Simulation summary

Task: estimate the r²SCAN+rVV10 shifted to the HSE06 gap result for VKBrCl6 (space group #5).
Answer: refractive index at long wavelengths 1.93, electronic permittivity 3.72, refractive index at 589 nm 2.04, birefringence at long wavelengths 0.440, birefringence at 589 nm 0.510 and onset of direct absorption at 1 per μm 2.38 eV

Task: estimate the r²SCAN + spin-orbit coupling result for MgAgAs-type NiErSb (remark: The undoped crystal's own electrons and holes change the coefficient by 10 μV/K or more up to 10¹⁹ per cm³ at 600 K and up to 10²⁰ at 900 K, and the second set's often at heavier doping and lower temperature too. Those values hang on the gap, and on giving electrons and holes the same relaxation time. In the DFT code and without spin-orbit coupling, HSE06 gives these bands a gap of 0.42 eV).
Answer: undoped conductivity over relaxation time (300 K) 0.0038 ×10¹⁸ per Ω m s, undoped conductivity over relaxation time (600 K) 0.39 ×10¹⁸ per Ω m s and undoped conductivity over relaxation time (900 K) 2.3 ×10¹⁸ per Ω m s

Q: What does r2SCAN meta-GGA give for Ta2Zr2C3 (space group #166)?
A: The theoretical band gap is 0.00 eV.

Q: What does HSE06+D3 give for ZrGeTe3 (space group Pnma)?
A: The theoretical least direct gap is 0.38 eV, the density is 6.11 g/cm³ and the energy above competing phases is 86 meV/atom.

Q: What does r²SCAN with HSE06 band edges give for a F self-interstitial in CsBF4 (space group #62) (defect formation energy minimized over growth conditions)?
A: The formation energy with Fermi level in mid gap is 0.30 eV.

Q: What does r2SCAN meta-GGA give for GaRh4Mn2Ge (space group #166)?
A: The interband ε2 (3 eV) is 11 and the interband ε2 (5 eV) is 9.0.

Task: estimate the r²SCAN+rVV10 result for the (-121) surface of Cs(C2HO4)(C2H2O4)·2H2O (space group P-1) (ending in O over O and H).
Answer: surface energy 0.26 J/m2

Q: What does r2SCAN meta-GGA give for In3Pt12Mn (space group #123)?
A: The net magnetic moment is 0.28 μB/atom.

Task: estimate the r2SCAN meta-GGA result for 121Sb Mössbauer spectroscopy of VSbO5 (space group #15).
Answer: isomer shift against InSb (Sb) 8.84 mm/s, quadrupole coupling (Sb) 5.73 mm/s, field gradient Vzz (Sb) -13.1 ×10²¹ V/m² and field gradient's asymmetry (Sb) 0.25

Q: What does r2SCAN meta-GGA give for ZnPtNi4 (space group #65)?
A: The log moment slope with log volume is 1.33 and the hydrostatic bulk modulus is 202 GPa.

Experiment gives TaSi2 (P6422) a volume of 14.47 Å³/atom (diffraction).
Task: estimate the PET-OMat-S (machine-learned potential) result for TaSi2 (space group #62).
Answer: volume 15.5 Å³/atom

Task: estimate the r2SCAN meta-GGA result for GaGe2As (space group #31).
Answer: shear modulus 50 GPa and Young's modulus 122 GPa

Task: estimate the r²SCAN+U result for MoSr3LiO6 (space group #15).
Answer: mean Bader basin volume (Li) 3.5 Å³, mean Bader basin volume (Sr) 16.4 Å³, mean Bader basin volume (Mo) 9.1 Å³ and mean Bader basin volume (O) 15.1 Å³

Task: estimate the r2SCAN meta-GGA result for In3Ni12Cr (space group #123).
Answer: nearest neighbours (Cr–Ni) 2.47 Å, nearest neighbours (Ni–Ni) 2.47 Å and nearest neighbours (Ni–In) 2.59 Å

Task: estimate the HSE06 hybrid DFT result for a vacancy on the O sublattice neighboring Zr on the La site in hexagonal La2O3.
Answer: binding energy (positive if they attract) (Zr_La(+1) + v_O(+1) → Zr_La–v_O(+2)) 0.23 eV

Q: What does r2SCAN meta-GGA give for Ga3Pt4ScLa2 (space group #115)?
A: The resistivity times mean free path along worst axis is 48.1 ×10⁻¹⁶ Ω m².